Computed values

indium titanate in Pnma, indium-site tin (Sn(In)), site 4c at 0.17 0.25 0.74; HSE06 hybrid DFT; transition level ε(+/0) measured from the VBM: 3.69 eV; transition level ε(+/0) measured down from the CBM: 0.00 eV
SbOF3 in P2_12_12_1; r2SCAN meta-GGA; electron effective mass along c: 0.47 m₀; electron m* (∥ a): 0.58 m₀; b-axis electron effective mass: 0.62 m₀
Rh2Mg3Ca in P6/mmm; r2SCAN meta-GGA; interband contribution to ε2 at 3 eV: 9.9; interband contribution to ε2 at 5 eV: 2.9
Mo4ZrHf in F-43m; DFT (PBEsol); D(E) averaged from about 0.2 eV below to about 0.2 eV above EF: 0.540 states/eV per atom
InAgCs2At6 in Fm-3m; r2SCAN+rVV10; perceptual lightness L*: 45; a* coordinate in CIELAB color space: 6; b*: -9; C*ab: 11
CaP2N4 in Cc; GW (G0W0 from r2SCAN); calculated band gap: 5.88 eV
CoPd in P4/nmm; MACE-MPA-0 (machine-learned potential); E_f: -0.01 eV per atom
TaRbN2 in Fd-3m; r2SCAN meta-GGA; calculated minimum vertical gap between the valence and conduction bands: 2.31 eV [expt.: TaRbN2 (Pbca): band gap = 2.5 eV (powder, diffuse reflectance)]
Ti4Ru in R-3m; r2SCAN meta-GGA; Re εr at 633 nm wavelength: 7.8; Im(ε) at 633 nm: 29
Fd-3m Si(100) on P21/c La2Si2O7(011), fit 2; r2SCAN+rVV10 with HSE06 band edges; band offset VBM(film) − VBM(substrate): 2.72 eV; band offset CBM(film) − CBM(substrate): -3.11 eV
Pu3TlCs4O12 in I4/mmm; r2SCAN+U; net magnetization: 0.15 μB/atom
lead sulphide in P2_1/m, at 6 GPa; HSE06 hybrid DFT; frequency of the lowest Γ-point optical mode (negative values denote imaginary frequencies): 37.52 cm⁻¹
UMnBa3S6 in R-3c; r2SCAN+rVV10 and PBEsol+U; static k value: 16.5
TiNbVAl in F-43m; r2SCAN meta-GGA; bulk modulus: 131 GPa
rhombohedral Al6Ge5 (10-11)/rhombohedral CaSnF6 (01-12) interface; r2SCAN+rVV10; minimum interfacial distance: 1.74 Å; dipole potential step across the interface: 0.525 eV
FeLaO4 in I4_1/amd; r2SCAN+U; n(La 5d) per atom summed over filled states: 1.1; mean energy of the filled lanthanum 5d states measured from the valence band edge: -3.53 eV; n(La 4f) per atom summed over filled states: 0.2; mean energy of the filled lanthanum 4f states measured from the valence band edge: -2.54 eV; n(Fe 3d) per atom summed over filled states: 5.7; mean energy of the filled iron 3d states measured from the valence band edge: -5.45 eV